[RPA@r2SCAN] L12 Pt3Sn (Pm-3m): formation energy per atom = -0.45 eV per atom; vs experimental value: formation enthalpy -200 kJ/mol (at 298 K, by direct calorimetry)
[HSE06] FrIrO3 (P6_3/mmc, no. 194): calculated bandgap energy = 0.00 eV
[r2SCAN+rVV10] Sr2Pd2Sb (C2/c): DOS at the Fermi level = 0.40 per eV per atom
[r²SCAN] CuF8KPb2 (P-1, no. 2): m*h (26° off [10−1]) = 2.3 m0, m*h (11° off [101]) = 2.7 m0, effective mass of holes at 8° to the ac-plane normal = 10 m0
[PET-OMat-S (machine-learned potential)] Hg2Pb3S4Se (I-4m2, no. 119) (remark: without LO-TO splitting): top zone-centre optical mode = 233 cm-1
[r2SCAN+U] BaTm2NiO5 (Pnma): hole effective mass along [010] = 0.97 m0, m*h,a = 17 m0
[rVV10] C6H14Se5 (C2), at 3 GPa: average volume per atom = 10.8 Å³ per atom
[r2SCAN+U] BiCsCuF6 (P1, no. 1): average volume per atom = 19.5 Å³ per atom
[r2SCAN+SOC] hexagonal BiO4P (P3_121, no. 152), n-type conduction: maximum S²σ/τ at 300 K = 9.2 ×10¹⁰ W/(m K² s), maximum S²σ/τ at 600 K = 14 ×10¹⁰ W/(m K² s), maximum S²σ/τ at 900 K = 16 ×10¹⁰ W/(m K² s)
[rev-vdW-DF2] O3S (P-42_1c, no. 114), at 1 GPa: average volume per atom = 12.7 Å³ per atom; vs experimental value: O3S (Pna21) at ambient pressure: volume 14.34 Å³/atom (diffraction)
[HSE06] BeTe4Zn3 (P-43m, no. 215), Te_i defect: trap level Et − Ev (2+/1+) = 0.03 eV, trap depth Ec − Et (2+/1+) = 2.75 eV, trap level Et − Ev (1+/0) = 0.30 eV, trap depth Ec − Et (1+/0) = 2.48 eV, trap level Et − Ev (0/2-) = 2.10 eV, trap depth Ec − Et (0/2-) = 0.68 eV
[r2SCAN+rVV10 shifted to the HSE06 gap] BrPrS (P2_1/c, no. 14): long-wavelength refractive index = 2.23, high-frequency relative permittivity = 4.98, n at 589 nm = 2.33, zero-frequency electronic birefringence Δn(0) = 0.127, Δn(589 nm) = 0.157, V-number = 17